orthorhombic Co2 Ru1 Zr3 in Cmmm, #65
functional: r2SCAN
μ_0M: 0.24 T
spin polarization at the Fermi level: 53 %

Y3MoO7 in C2221
functional: HSE06
calculated energy gap: 1.33 eV

Mn3(PO4)2 in P21/c, neutral O vacancy, site 4e at 0.13 0.71 0.14, O-rich
functional: r2SCAN+U
E_form: 4.84 eV

rhombohedral Bi1 Sc1 Te1 Y1 in R3m, #160
functional: r2SCAN+rVV10
magnetic moment per atom: 0.18 μ_B/atom

tetragonal Co1 W2 in I4/mcm, #140
functional: EAM (force field)
frequency of the lowest Γ-point optical mode (negative values denote imaginary frequencies): 132.8 1/cm

triclinic Na2CoU2(C2O4)6·4H2O in P-1, #2
functional: r2SCAN+U
calculated energy gap: 1.76 eV

L10 MnIr in P4/mmm, dilute Ru solute
functional: r2SCAN
remark: it replaces Ir; with a chemical potential of -0.66 eV for the replaced atom
enthalpy of solution from the pure element: -0.06 eV

orthorhombic B4 Ca2 Ir5 in Fmmm, #69, (010) surface plane, terminated by half a plane of Ca2Ir, with 2 B beneath
functional: r2SCAN
displacement of surface calcium atoms away from the middle of the slab: -0.11 angstrom
displacement of surface iridium atoms away from the middle of the slab: -0.05 angstrom

orthorhombic As2 Ba1 Ca1 Mg1 in Cmc21, #36, T = 300 K
functional: r2SCAN+rVV10
grain-interior phonon thermal conductivity parallel to a at 100 nm grain size: 2.1 W m-1 K-1
intragrain lattice thermal conductivity along b for a grain size of 100 nm: 1.2 W m-1 K-1
intragrain lattice thermal conductivity along c for a grain size of 100 nm: 1.5 W m-1 K-1

orthorhombic Fe3 Mo1 Ta4 in Pmmm, #47
functional: r2SCAN
Ta 5d partial density of states at the Fermi level per eV per Ta atom: 0.57
Mo 4d partial density of states at the Fermi level per eV per Mo atom: 0.34
Fe 3d partial density of states at the Fermi level per eV per Fe atom: 0.59

cubic Cs2 I6 K1 Rh1 in Fm-3m, #225
functional: r2SCAN+rVV10
effective mass of electrons: 0.59 m₀

Nd2O2Te(103) [I4/mmm] contacted by Cu(100) [Fm-3m]
functional: r2SCAN+rVV10 with HSE06 band edges
remark: this method failed a lab check: a barrier's change between two metals on one substrate; 4f levels left out
φ_Bn: 0.913 eV
φ_Bp: 1.26 eV

orthorhombic Fe14 Ge1 Ir1 in Cmmm, #65
functional: r2SCAN
magnetic moment per atom: 2.39 μ_B/atom

Cu2InAlSe4 in I-42m, Cu vacancy
functional: r2SCAN with HSE06 band edges
(0/-1) defect level above the top of the valence band: 0.08 eV
(0/-1) defect level below the bottom of the conduction band: 1.10 eV

CdAlSbSe in R3m
functional: HSE06 + SOC
intrinsic σ/τ at 600 K: 8.3e-05 ×10¹⁸ per Ω m s
intrinsic σ/τ at 900 K: 0.0047 ×10¹⁸ per Ω m s

Li2Rh in P6/mmm
functional: r2SCAN
abs. cross section per particle volume (small sphere in water, 400–700 nm): 11 μm²/μm³
abs. cross section per particle volume (small sphere in water, 700–1350 nm): 2.1 μm²/μm³

orthorhombic ordered Sn0.5Ge0.25Si0.25 in Pmm2, #25, uniaxial [010] strain of -2.25%
functional: SevenNet-0 (machine-learned potential)
cell volume per atom: 28.2 Å3/atom

orthorhombic Mg1 N1 Zr3 in Cmcm, #63
functional: rev-vdW-DF2
density of states within about 0.4 eV of the Fermi energy: 0.680 states/eV per atom

monoclinic Mn1 Si1 Sn5 V2 in C2, #5
functional: PBEsol
magnetic moment per atom: 0.13 μ_B/atom

monoclinic Ag5 Ba2 Se6 Y1 in C2/m, #12
functional: r2SCAN + SOC
spin-splitting energy ΔE (VB): 0.00 meV
VB spin-splitting coefficient α: 0.00 eV Å
CB spin splitting: 0.00 meV
coefficient α of the linear-in-k spin splitting in the conduction band: 0.00 eV Å

hexagonal Cu1 Gd3 S7 Si1 in P63, #173, (11-20) surface plane, Gd-terminated, with GdS beneath
functional: r2SCAN
specific surface energy: 0.90 J m⁻²

baddeleyite-type hafnium(IV) oxide, Ti_{Hf}-N_{O} complex
functional: r2SCAN
remark: the host may rearrange around N_O(+3)
pairing energy (positive if bound) for N_{O}^+3 + Ti_{Hf}^0 -> (N_{O}–Ti_{Hf})^+3: 1.12 eV

C28H24N2O4S4 in P-1, at 0.5 GPa
functional: HSE06+D3(BJ)
cell volume per atom: 9.8 Å3/atom
experimental value: C28H24N2O4S4 (P-1) at ambient pressure: volume 10.78 Å³/atom (296 K, diffraction)

CaSeO4 in Cmcm
functional: r2SCAN
K_0: 62 GPa